Calculated properties

CsPd2Hg (#166); DFT (r2SCAN); imaginary dielectric function ε2 (interband only) at 3 eV: 4.4; imaginary dielectric function ε2 (interband only) at 5 eV: 3.1
delafossite ScCuO2 (#166), As_Cu defect, 1/7 substitution; PBEsol+SOC (remark: doubtful: differences from other cells or methods may come from unequal k-meshes, smearings or other settings); largest atomic spin magnetic moment: 0.478 μB
Li3Mg2PaSe6 (C2/m); DFT (r2SCAN); energy separation between the two highest valence bands: 0.04 eV
bilayer CuF(OH); r2SCAN+rVV10; separation work: 0.961 J/m2; ks: 21.9 GPa/nm; vertical distance between the layers' facing surface atoms: 1.01 Å
titanite (calcium titanosilicate) (#15), electrons as charge carriers; r2SCAN+SOC; thermoelectric power (TEP) at 900 K with doping of 1e+18 per cubic centimetre: -841 μV K⁻¹; thermoelectric power (TEP) at 900 K with doping of 1e+19 per cubic centimetre: -643 μV K⁻¹; thermoelectric power (TEP) at 900 K with doping of 1e+20 per cubic centimetre: -445 μV K⁻¹; thermoelectric power (TEP) at 900 K with doping of 1e+21 per cubic centimetre: -252 μV K⁻¹
fluorite-type HgF2(110)/perovskite CaSnO3(100) junction; r2SCAN+rVV10 with HSE06 band edges; valence-band offset (HgF2 minus CaSnO3): -1.69 eV; conduction-band offset (HgF2 minus CaSnO3): -3.41 eV
ZnFeO2 (#47); DFT (r2SCAN) (remark: doubtful: it includes the strain energy of another functional's geometry); formation energy from the elements: -1.4 eV atom⁻¹
AgCuAl2Te4 (#82); r2SCAN+rVV10; mean linear thermal expansivity at 100 K: 4.5 ppm/°C; mean linear thermal expansivity at 200 K: 7.1 ppm/°C; mean linear thermal expansivity at 300 K: 7.9 ppm/°C; mean linear thermal expansivity at 400 K: 8.2 ppm/°C; mean linear thermal expansivity at 500 K: 8.4 ppm/°C; mean linear thermal expansivity at 700 K: 8.5 ppm/°C
Cs3TlAu6S5 (#157); r2SCAN+rVV10; shortest Au–S bond length: 2.31 Å; shortest Tl–S bond length: 3.01 Å; shortest Cs–S bond length: 3.48 Å
CaY2Pd4Ga2 (C2/m); DFT (r2SCAN); shortest Pd–Ga bond length: 2.53 Å; shortest Y–Pd bond length: 2.82 Å; shortest Ca–Pd bond length: 2.99 Å
Mg3AgAu (#221); DFT (r2SCAN); ħω_p: 6.73 eV; rms band velocity at the Fermi level: 10.3 ×10⁵ m/s; product of resistivity and mean free path: 11.6 ×10⁻¹⁶ Ω m²
Fe3Si (Fm-3m); optB86b-vdW; average volume per atom: 11 Å³ per atom [measured: volume 11.24 Å³/atom (diffraction)]
Ta4NiB (112) (#125), without spin polarization; DFT (r2SCAN); WF: 3.9 eV
Cu3AsSe3S (Cm), at 300 K; DFT (r2SCAN); grain-interior phonon thermal conductivity parallel to a at 100 nm grain size: 2.1 W/(m K); intragrain lattice thermal conductivity along b for a grain size of 100 nm: 2.2 W/(m K); lattice thermal conductivity along the c axis within a single 100 nm grain: 1.9 W/(m K)
MgTi2Pt4Zn (#166); r2SCAN+SOC; formation energy from the elements: -0.8 eV atom⁻¹
MnCo2Al3 (#123); DFT (r2SCAN); imaginary dielectric function ε2 (interband only) at 0.5 eV: 41; imaginary dielectric function ε2 (interband only) at 0.75 eV: 34; imaginary dielectric function ε2 (interband only) at 1 eV: 27; imaginary dielectric function ε2 (interband only) at 1.25 eV: 25; imaginary dielectric function ε2 (interband only) at 1.5 eV: 22; imaginary dielectric function ε2 (interband only) at 2 eV: 16
FeSnF4 (#15); r2SCAN+U; avg. Bader vol. (Fe): 9.9 Å3; avg. Bader vol. (Sn): 20.5 Å3; avg. Bader vol. (F): 13.8 Å3
YCu3Zn2 (#191); DFT (r2SCAN); average volume per atom: 15 Å³ per atom
La4B4Br5 (#12); r2SCAN+rVV10; elastic modulus c11: 76.4 GPa; elastic modulus c12: 9.4 GPa; elastic modulus c13: 10.5 GPa; elastic modulus c22: 143 GPa; elastic modulus c23: 20.2 GPa; elastic modulus c33: 35.6 GPa
AlSb2Te2BrCl4 (C2/c); hybrid DFT (HSE06); calculated energy gap: 1.2 eV
Ca2Ir3PtSi4 (#115); DFT (r2SCAN); bulk modulus K: 161 GPa
Sn5S2SeTe2 (#166), (0001)-plane biaxial strain: -0.8%; optPBE-vdW; strain-induced change in total energy: 0.865 meV/atom; direction-averaged in-plane stress σip (positive for tension): -0.579 GPa
SrCaZnP2 (#36), (001)-plane biaxial strain: -1%; hybrid DFT (HSE06); calculated energy gap: 1.6 eV
zirconium orthogermanate (ZrGeO4) (#141); DFT (r2SCAN); Raman shift of the strongest line: 379 cm^-1; area % of the strongest Raman peak: 26; Raman scattering efficiency S of the strongest mode: 160 ×10⁻⁹ per cm per sr; summed Raman efficiency ΣS_i (all peaks): 610 ×10⁻⁹ per cm per sr; average electronic dielectric constant: 4.16
CaCo2BP (#107); DFT (r2SCAN); DOS(EF): 0.31 per eV per atom
Fe3RhIr12 (#123); DFT (r2SCAN); n(Fe 3d) per atom summed over filled states: 6.5; occupied Fe 3d band center relative to the Fermi level: -3.54 eV; n(Rh 4d) per atom summed over filled states: 8.1; occupied Rh 4d band center relative to the Fermi level: -3.69 eV; n(Ir 5d) per atom summed over filled states: 7.9; occupied Ir 5d band center relative to the Fermi level: -3.58 eV
Mn3Ni5 (#65); DFT (r2SCAN); saturation magnetization: 0.75 T; spin polarization at EF: -52 %
TmCuIn2 (I4/mmm); DFT (r2SCAN); formation energy from the elements: -0.4 eV atom⁻¹
Ti2IrSi5 (C222); DFT (PBEsol); electron-phonon resistivity at 300 K: 95 uOhm cm
Rb3AgPu2O9 (#164); r2SCAN+U; abs(m_spin) on Pu (SOC): 1.28 μB
BaMgAgSn2 (#119); DFT (r2SCAN); orbital-resolved DOS at EF for Ba 5d (eV⁻¹ per Ba atom): 0.25; orbital-resolved DOS at EF for Ag 4d (eV⁻¹ per Ag atom): 0.053; orbital-resolved DOS at EF for Sn 5s (eV⁻¹ per Sn atom): 0.020; orbital-resolved DOS at EF for Sn 5p (eV⁻¹ per Sn atom): 0.40
2H-moly disulfide (#194), Mg_Mo defect; hybrid DFT (HSE06) (remark: further charges may be stable); zero-phonon line energy E_ZPL for capture of a hole by the defect with charge -2: 0.95 eV; lattice relaxation energy for hole capture by the -2 charge state: 0.03 eV; PL peak position for radiative hole capture by the -2 charge state: 0.93 eV; photoluminescence linewidth at 300 K for recombination of a valence-band hole with the defect in charge state -2: 0.09 eV